Calculated properties

Formula & Symmetry & Case & Theory & Remark & Result & expt. \\
\hline
hexagonal CdS (112̄0) deposited on tetragonal MgH₂ (110) & - & - & r2SCAN+rVV10 & - & work of separation 0.480 J/m²; shortest distance across 1.88 Å; interface dipole 0.274 eV & - \\
tetragonal Pb₂ZrTiO₆ (100) [perovskite (110)] deposited on cubic Si (100) & - & - & r2SCAN+rVV10 & - & shortest distance across 1.66 Å & - \\
Sc₂OCl₃ & C2/m & - & r2SCAN+rVV10 shifted to the HSE06 gap & - & computed onset above band gap 0.00 eV; onset of direct absorption at 10 per μm 1.49 eV; direct absorption at 589 nm 36 per μm; efficiency of an ideal solar cell 0.5 μm thick by direct absorption 32.6 % & - \\
Ta₃W₆Nb₂Mo & Immm & - & PET-OMat-S (machine-learned potential) & - & shear modulus (Hill average) 81.09 GPa; Young's modulus (Hill average) 218.8 GPa; highest zone-centre vibration of the computed cell 246.8 cm⁻¹; energy of mixing from TaW2Mo and TaW2Nb in the Immm structure -3.590 meV/atom; Poisson's ratio (Hill average) 0.349; longitudinal speed of sound in a polycrystal 4.705 km/s & - \\
γ-Na₂BeF₄ & Pnma & - & r2SCAN & - & electrons per atom (filled shells, F 2p) 5.7; band centre from the valence band top (filled shells, F 2p) -1.19 eV & - \\
KCeSiS₄ & P2₁ & temp. 600 K & r2SCAN+rVV10 & - & lattice thermal conductivity (a) 0.58 W/(m K); lattice thermal conductivity (b) 0.64 W/(m K); lattice thermal conductivity (c) 0.41 W/(m K) & - \\
Cs₂SrSn₂Se₄ & C2/m & (010) face, t_film = 8.5 Å & r2SCAN & doubtful: the cells may differ in a second way, such as a distortion that only some of them made, so their differences needn't come from the stated change & surface energy 0.29 J/m2 & - \\
BaCu₂SnS₄ & P3₁21 & - & r2SCAN & - & nearest neighbours (Cu–S) 2.31 Å; nearest neighbours (Sn–S) 2.43 Å; nearest neighbours (Ba–S) 3.21 Å & - \\
Pb₂USe₄ & Pbam & - & r2SCAN+rVV10 & - & net moment 0.29 μB/atom & - \\
K₄SiGeP₄ & I222 & uniaxially strained by -1% along [001] & PBEsol & without LO-TO splitting & top optical phonon 446 cm-1 & - \\
ScCo2Sn & Fm-3m & - & PBEsol+DMFT & - & largest lasting moment of a d shell in the paramagnet 0.493 μB; largest instantaneous moment of a d shell 1.434 μB; mass enhancement of the quasiparticles 2.056 & - \\
CoS & C2/m & temp. 300 K & r2SCAN+rVV10 & - & frequency below which heat is carried (50%) 58 cm-1; frequency below which heat is carried (90%) 118 cm-1 & - \\
NiRhO₂ & R3̄m & - & r2SCAN & - & mean spins with what they induce (Ni) 1.2 μB; mean spins with what they induce (Rh) 0.97 μB & - \\
AgAu4Zn & C2/m & - & r2SCAN & - & mean Bader charge (Ag) 0.22 e; mean Bader charge (Au) -0.22 e; mean Bader charge (Zn) 0.66 e & - \\
Im-3m Na(110) on P-6m2 WN(10-10) & - & - & r2SCAN+rVV10 & - & work of separation 1.32 J/m²; shortest distance across 2.30 Å; contact potential -2.12 eV & - \\
CoCrRhSe4 & Cm & - & PBEsol & - & net moment 0.39 μB/atom & - \\
amorphous IGO (In:Ga = 73:27) & - & - & r2SCAN+rVV10 & a learned potential made the glass & Cahill-Pohl minimum thermal conductivity at 300 K 0.88 W/(m K); Cahill-Pohl minimum thermal conductivity at high temperature 0.97 W/(m K); longitudinal speed of sound 4.81 km/s; transverse speed of sound 2.45 km/s & - \\
Pr₄SmN₅ & I4 & - & r2SCAN & - & electron density of states mass 0.18 m_e; effective density of conduction states at 300 K 1.9e+18 per cm³; distance to the next conduction band 1.28 eV; hole mass 0.49 m_e; hole density of states mass 2.0 m_e; effective density of valence states at 300 K 7.1e+19 per cm³ & - \\
Sc₆In₃PN₂ & C2/m & - & HSE12s & - & density of states within about 0.4 eV of the Fermi level 0.331 states/eV per atom & - \\
RbPbSbCl6 & P312 & at 1 GPa & PBEsol & - & lowest optical phonon at the zone centre (negative if imaginary) -32.96 cm⁻¹; mean electronic relative permittivity 3.521; long-wavelength refractive index (mean over directions) 1.876; birefringence (extraordinary less ordinary index) -0.173 & - \\
InAl3P3As & Pmm2 & - & PBEsol & - & volume 22.2 Å³/atom & - \\
CaGa2O4 & Pna21 & La on Ca's site, site 4a at 0.11 0.0 0, in the growth that favours it most & r2SCAN with HSE06 band edges & - & formation energy with Fermi level in mid gap -1.19 eV & - \\
CsIn₃Cl₈ & P3̄m1 & - & r2SCAN+rVV10 shifted to the HSE06 gap & - & refractive index at long wavelengths 1.65; electronic permittivity 2.73; refractive index at 589 nm 1.70; birefringence at long wavelengths 0.057; birefringence at 589 nm 0.071; Abbe number 18 & - \\
InSI & P2₁/c & (101) face & r2SCAN & - & surface energy 0.12 J/m2 & - \\
tetragonal ZrO₂ & - & Mgᵢ & r2SCAN with HSE06 band edges & further charges may be stable & emission width at 300 K (hole capture at charge +1) 0.63 eV & - \\
MnRh₂Pt & P4/mmm & - & r2SCAN & metallic, and in good metals electrons carry most of the heat & bulk over shear modulus 1.95; longitudinal sound speed 5.28 km/s; transverse sound speed 2.92 km/s; mean sound speed 3.25 km/s; Debye temperature 400 K; minimum lattice thermal conductivity 1.1 W/(m K) & - \\
Ti₅CrC₂N₄ & P1 & V_{C}⁰ (next to 2 Cr and 4 Ti), 24-site supercell, all Δμ = 0 relative to the elemental phases & PBEsol & doubtful & defect formation energy 0.38 eV & - \\
CrMnB2 & Amm2 & - & r2SCAN & - & shear modulus 214 GPa; Young's modulus 504 GPa; Poisson ratio 0.18; density 6.37 g/cm³; hydrostatic bulk modulus 258 GPa; universal anisotropy index 0.07 & - \\
CaGe₂O₅ & P1̄ & at a pressure of 6 GPa & r2SCAN & - & volume 10.9 Å³/atom & CaGe2O5 (P-1) at ambient pressure: volume 11.35 Å³/atom (diffraction) \\
Sr2V2O7 & C2/m & - & r2SCAN & - & bulk modulus 65 GPa & - \\
Sr₃Tc₄O₁₂ & Im3̄m & - & r2SCAN & - & net moment 0.00 μB/atom & - \\
MnRu₂Ir₅ & I4/mmm & - & r2SCAN & - & mean interband ε2 from 800 to 2500 nm 103 & - \\